Calculated properties

At the r2SCAN level, BaCuP (P63/mmc) shows a plasma energy ħω_p of 0.67 eV, an RMS Fermi velocity of 2.33 ×10⁵ m/s, a ρ_0λ product of 292 ×10⁻¹⁶ Ω m², a minimum unscreened plasma frequency of 0.39 eV, a Drude plasma energy (maximum over directions) of 0.78 eV and a resistivity scaling figure of merit ρλ for the best axis of 236 ×10⁻¹⁶ Ω m².

According to r2SCAN, monoclinic ScAgGa (C2/m) has a n(Ga 4p) per atom summed over filled states of 2.8 and a DOS-weighted average of E − E_F over occupied Ga 4p states of -2.69 eV.

At the r2SCAN level, CrMn2GeN (I4/mcm) shows a nearest-neighbour Mn–N distance of 2.00 angstrom, a nearest-neighbour Cr–N distance of 2.04 angstrom and a nearest-neighbour Mn–Ge distance of 2.63 angstrom.

According to HSE06, Cu on Al's site in amorphous Al2SiO5 (remark: this method missed its lab check; a learned potential made the glass; HSE06 spreads holes too much in silica) has a std. dev. over sites, vertical level vs. VBM, 0 → -1 of 0.33 eV and a std. dev. over sites, vertical level vs. VBM, -2 → -1 of 0.56 eV.

According to r²SCAN+rVV10, monoclinic CdGaCl₅ (C2/c) has a formation enthalpy of -1.4 eV/atom.

When C6H16Br4Cu2N2 (P21/c) is measured, the volume is 11.35 Å³/atom (293 K, diffraction). According to r²SCAN+rVV10, monoclinic C₆H₁₆Br₄Cu₂N₂ (P2₁/c) has an average volume per atom of 11 A^3/atom.

At the r²SCAN+rVV10 level, Mg (0001) (P6₃/mmc) deposited on Rb₂Se (111) (Fm3̄m) shows a shortest interatomic distance across the interface of 2.58 angstrom and an interface dipole Δ of 1.73 eV.

According to r2SCAN, cubic TaVMoFe (F4̄3m) has an average volume per atom of 15 A^3/atom.